DFT results

r2SCAN+U run on NiAlTeO6 in P42nm finished: volume = 10 Å³/atom
DFT (LDA) run on tetradymite Bi2Te2S finished: volume = 30 Å³/atom; vs measured: volume = 32.29 Å³/atom (diffraction)